According to HSE06, ilmenite-type MgGeO3 [R-3] has a computed E_g (direct) of 6.08 eV. Experimentally, MgGeO3 (Pbca) has an optical gap of 5.68 eV (polycrystal, 295 K, diffuse reflectance).
At the PBEsol level, Al2InBN4 [P-42m] (under uniaxial strain of +2% in the [001] direction, other dimensions fixed) shows an avg. NN distance r_NN of 1.782 Å, a minimum first-shell coordination distance d_min of B of 1.662 Å and a d_max from B to its first coordination shell of 1.662 Å.
At the r2SCAN+rVV10 with independent particles and HSE06's gap, where absorption reaches 1 per μm level, KSi2P3 [C2/c] (remark: by direct transitions alone, 0.78 eV above the indirect gap) shows an E(α = 1 μm⁻¹) of 2.45 eV.
At the evGW0 level, MgSiH2F8 [P-1] shows a computed E_g of 14.18 eV.
According to MS2, NaNCO [R3m] has an average electron effective mass of 0.64 m_e.
According to PBEsol, MgZnO2 [R-3m] (+4.5% biaxial strain in the (0001) plane) has a c33 of 249.1 GPa, a c44 of 63.16 GPa, a strain energy of 37.62 meV/atom, a mean in-plane stress σ_∥ (positive = tensile) of 13.86 GPa, a ν_VRH of 0.296 and a polycrystalline longitudinal sound velocity of 6.543 km s⁻¹.
According to PBEsol, GaNi2Sc [Fm-3m] has a c44 of 74.60 GPa, a ν_VRH of 0.336, a polycrystalline longitudinal sound velocity of 5.505 km s⁻¹, a v_t (polycrystal) of 2.734 km s⁻¹ and an elastic Debye temperature θ_D of 386.1 K.
At the PBEsol level, LiF [Fm-3m] (+1% biaxial strain in the (111) plane, other dimensions held) shows a computed direct band gap of 8.871 eV. As measured, unstrained LiF (Fm-3m) has a band gap of 13.6 eV (direct, at zone centre).